In (Fddd, #70) by r2SCAN -> atomic volume 26.4 Å³/atom; vs measured: In (I4/mmm): volume = 25.49 Å³/atom (diffraction)
BaIr2P2 (I4/mmm, #139) by r2SCAN -> ε2^inter(3 eV) 9.3, ε2^inter(5 eV) 5.7
RhSb3 (Im-3) by r2SCAN -> elastic stiffness constant C11 194 GPa, elastic stiffness constant C12 49.4 GPa, elastic stiffness constant C44 52.7 GPa
C3Cr4Ga3Sc2 (C2/c, #15) by r2SCAN -> ρλ along the worst axis 56.5 ×10⁻¹⁶ Ω m²
Rb2Ni2NpS4 (C2/m) by r2SCAN -> Fermi-level DOS including spin-orbit effects 0.44 per eV per atom
Ge2Te5 (C2/m, #12), using the Sn2Te5 cell parameters by r2SCAN -> calculated Eg^dir 0.819 eV
CaNb2O4 (Pbcm, #57) by r2SCAN+rVV10 -> E_f -2.96 eV per atom
O6RhRuSn (P4_2nm, #102) by r2SCAN -> density of states at the Fermi energy 0.25 per eV per atom
Ta2MnSe4 (P-1) by PBEsol -> density of states within about 0.4 eV of the Fermi energy 0.394 states/eV per atom, maximum atom-resolved spin moment 3.870 Bohr magnetons
B1 MgO, N-for-O substitution next to a Li-for-Mg substitution (N_O–Li_Mg) by HSE06 (remark: shallow levels aren't counted) -> most positive stable charge state 3 e, min. stable charge state -2 e
C4N4PtRb2(101) surface (Imma, #74), top layer N, then C, from the bulk band edges by HSE06 -> surface IP 6.87 eV
AgTi3 (P6_3/mmc, #194) by SevenNet-l3i5 (machine-learned potential) (remark: doubtful: it relaxed to a cell whose proportions differ from the given one's by over 8%) -> E_f -0.02 eV per atom
F12NaTl2V3 (R-3m, #166) by r2SCAN+U -> electron band mass 5.20 m_0
Ru3W (P6_3/mmc, #194), 99Ru Mössbauer spectroscopy by r2SCAN -> δIS (Ru, rel. to Ru metal) 0.04 mm/s, Ru quadrupole coupling constant -0.18 mm/s, Vzz(Ru) -2.33 ×10²¹ V/m², η of the EFG at Ru 0.41
CrP8W3 (Cm, #8) by r2SCAN -> W 5d PDOS at EF (states/eV/W atom) 0.29, Cr 3d PDOS at EF (states/eV/Cr atom) 0.46, P 3p PDOS at EF (states/eV/P atom) 0.075
In2Te2Se (Cc), electrons by HSE06 with spin–orbit coupling -> S at carrier concentration 1e+18 cm⁻³ and T = 300 K -258 uV/K, S at carrier concentration 1e+19 cm⁻³ and T = 300 K -99 uV/K, S at carrier concentration 1e+20 cm⁻³ and T = 300 K -59 uV/K
Al2CoCr (P4/mmm, #123), double counting: fixed, bands: pbesol, kelvin: 600 by PBEsol+DMFT at 600 K with a fixed double counting -> proportion of states on the magnetic ions at the poorer edge of the DMFT band gap, defined as 0 if the gap is absent or set by a broad band 0.00 %
Cr9W4 (R-3m, #166) by HSE06 -> density of states within about 0.4 eV of the Fermi energy 0.686 states/eV per atom
F-43m ZnTe(110) on F-43m ScNiBi(110) by r2SCAN+rVV10 -> interfacial work of separation 1.56 J/m^2, shortest interatomic distance across the interface 2.57 Å, interfacial dipole shift -0.0108 eV
Ba3S7Zr2 (P4_2/mnm, #136), after r2SCAN+rVV10 structural relaxation by G0W0 from r2SCAN, plus r2SCAN's shift by spin-orbit coupling -> calculated band-gap energy 1.89 eV; vs measured: band gap = 1.28 eV (single crystal, 295 K, photoluminescence peak)
ScSn (I4_1/amd, #141), nonmagnetic calculation by r2SCAN -> atomic volume 22.7 Å³/atom
ordered inverse spinel Mg2O4Ti, O interstitial (O_i) by r2SCAN with HSE06 band edges (remark: further charges may be stable) -> number of unpaired electrons per defect of charge +1 1, number of unpaired electrons per defect of charge 0 0.00, number of unpaired electrons per defect of charge -2 0.00
Li3PSe4 (I-42m) by SevenNet-0 (machine-learned potential) -> Hill shear modulus 6.57 GPa, modulus of elasticity (Hill average) 17.99 GPa, C11 36.03 GPa, C12 20.52 GPa, C13 19.94 GPa, C33 22.28 GPa
GaN (P4_2/mnm, #136), under 8 GPa by r2SCAN -> atomic volume 11.5 Å³/atom; vs measured: GaN (P63mc) at ambient pressure: volume = 11.52 Å³/atom (diffraction)
CoZr3(041) surface (Cmcm, #63) by r2SCAN -> E_vac − EF 3.46 eV
BaCsF12Fe3 (C2/c, #15) by r2SCAN+U -> largest sphere-integrated spin magnetisation 4.03 Bohr magnetons, energy of the lowest competing magnetic order relative to the lowest altermagnetic order -14 meV per magnetic atom
Al2AuZr (Cmcm, #63) by r2SCAN -> Vzz(Zr) 2.15 ×10²¹ V/m², absolute value of the nuclear quadrupole coupling constant of zirconium 9.14 MHz, highest NQR transition frequency for Zr 2.72 MHz, Vzz(Al) 1.12 ×10²¹ V/m², η of the EFG at Al 0.29
Zr3AlN(001) (Cmcm)/PtP2(110) (Pa-3) interface by r2SCAN+rVV10 -> shortest interatomic distance across the interface 2.37 Å, interfacial dipole shift -1.25 eV
C10H15Cl2N3Zn (P-1) by r2SCAN+rVV10 shifted to the HSE06 gap -> static refractive index n(0) 1.72, electronic part of the relative permittivity (εel) 2.96, n at 589 nm 1.76, long-wavelength Δn 0.234, birefringence at 589 nm 0.270, Abbe's number 26
InGaZnO4(11-20) (R3m)/ZnPdF6(01-12) (R-3) interface by r2SCAN+rVV10 -> interfacial work of separation 0.77 J/m^2, shortest interatomic distance across the interface 1.84 Å, interfacial dipole shift -1.36 eV
GaGeMn6 (P-6m2, #187) by PBEsol+DMFT -> largest paramagnetic-state d-shell local moment at long times 1.521 Bohr magnetons, largest instantaneous d-electron local moment 2.423 Bohr magnetons
Se2Ta (R-3m, #166) by rev-vdW-DF2 -> E_f -0.79 eV per atom